rVV10 run on monoclinic Si₂SbTe₂Se [Pm] finished: calculated band gap = 0.00 eV
r²SCAN+rVV10 run on Cu3Sn [P63/mmc] finished: volume = 13.8 Å³/atom; vs expt.: Cu3Sn (Cmcm): volume = 14.27 Å³/atom (293 K, diffraction)
mBJ run on NaBaHgSb [F-43m] finished: mean electron effective mass = 0.24 m_e
HSE06 hybrid DFT run on orthorhombic ZrCuTlTeS₂ [Cmcm] finished: calculated least direct gap = 0.42 eV, calculated band gap with spin-orbit coupling = 0.00 eV
B3LYP run on trigonal In₃Pd₂ [P3̄m1] finished: formation energy = -0.57 eV/atom; vs expt.: formation enthalpy = -285 kJ/mol (at 300 K, by direct drop calorimetry)
r²SCAN+rVV10 run on monoclinic AlAgTeS [Cc] finished: mean on site force constant (Ag) = 48 N/m, mean on site force constant (Al) = 166 N/m, mean on site force constant (Te) = 128 N/m, mean on site force constant (S) = 145 N/m
HSE06 hybrid DFT run on CdInCrO4 [Imma] finished: sizes of the largest moments within atomic spheres (Cr) = 2.51 μB
GGA-PBEsol run on MoPt2 [Cmcm], W substituting for Mo, 1 in 12 finished: density of states within about 0.4 eV of the Fermi level = 0.570 states/eV per atom
r2SCAN meta-GGA run on tetragonal Ga₄PdRh₃Sr₂ [P4̄m2] finished: elastic constant (C11) = 146 GPa, elastic constant (C12) = 68.9 GPa, elastic constant (C13) = 90.2 GPa, elastic constant (C33) = 141 GPa, elastic constant (C44) = 35.8 GPa, elastic constant (C66) = 32.9 GPa
GGA-PBEsol run on tetragonal ordered In₀.₇₅Al₀.₂₅P [I4̄2m], -0.8% biaxial strain in the (100) plane finished: lowest optical phonon at the zone centre (negative if imaginary) = 70.93 cm⁻¹
HSE06 hybrid DFT run on monoclinic Mn₄Y₃CaO₁₂ [Pm] finished: sizes of the largest moments within atomic spheres (Mn) = 3.35 μB
GGA-PBEsol run on Ca2CoBiO6 [C2/m] finished: formation energy = -1.85 eV/atom